Entropy at 300 K, by material and method

face-centered cubic Au
- calculated, DFT (PBE): 51 J/(K mol Au)
- calculated, PET-OMAD-S (machine-learned potential): 48.52 J/(K mol Au)
- calculated, r2SCAN meta-GGA: 50.38 J/(K mol Au)
- calculated, DFT-LDA: 47.05 J/(K mol Au)
- calculated, DFT (PBEsol): 48 J/(K mol Au)
- lab: 47.4 J/(mol K) (standard entropy, 298.15 K, evaluated compilation)
- lab: 11.4 cal/(mol K) (standard entropy, 298 K, third-law calorimetry)
- lab: 11.32 cal/(mol K) (standard entropy, fcc)

zinc-blende AlSb
- calculated, DFT (PBE): 66.74 J/(K mol AlSb)
- calculated, DFT (PBEsol): 66.54 J/(K mol AlSb)
- calculated, PET-OMAD-S (machine-learned potential): 65.12 J/(K mol AlSb)
- calculated, DFT-LDA: 65.72 J/(K mol AlSb)
- lab: 15.53 cal/(mol K) (standard entropy, 298 K)
- lab: 65 J/(mol K) (standard entropy, zincblende, 298.15 K)
- lab: 63 J/(mol K) (standard entropy, zincblende, 298 K)
- lab: 64.2 J/(mol K) (standard entropy, sphalerite, 298 K, low-temperature calorimetry)

CdAg (Pm-3m)
- calculated, DFT (PBEsol): 93.6 J/(K mol CdAg)
- lab: 98.3 J/(mol K) (standard entropy, 298 K)

fcc Ca (Fm-3m)
- calculated, DFT (PBE): 42.87 J/(K mol Ca)
- calculated, r2SCAN meta-GGA: 42.26 J/(K mol Ca)
- calculated, PET-OMAD-S (machine-learned potential): 41.72 J/(K mol Ca)
- calculated, DFT (PBEsol): 42.2 J/(K mol Ca)
- calculated, DFT-LDA: 41.45 J/(K mol Ca)
- lab: 9.9 cal/(mol K) (standard entropy, α, 298 K)
- lab: 41.59 J/(mol K) (standard entropy, single crystal, 298 K)